DFT results

| compound | space group | case | experimental value | functional | mean atomic volume [Å³ per atom] |
|---|---|---|---|---|---|
| Cd1 Cu2 S2 Te2 Ti1 | Fmm2 | under an applied pressure of 2 GPa | - | r2SCAN | 23.4 |
| Ba1 Bi1 O6 Sb1 | P312 | - | - | AM05 | 17.2 |
| beta-V2O(PO4) | I41/amd | - | - | r2SCAN | 11.2 |
| Sb1 Te2 | C2/m | - | - | PBEsol | 30.6 |
| AlPO4 | Cmcm | - | AlPO4 (P3121): volume = 12.86 Å³/atom (diffraction) | HSE06 | 9.7 |
| La1 Mg1 Se3 Te1 Y1 | Pnma | - | - | r2SCAN | 30.2 |
| Ba3 Bi2 O9 Th1 | P-3m1 | - | - | r2SCAN | 17.5 |
| Au7 C1 Sn2 | P-1 | - | - | r2SCAN | 19.1 |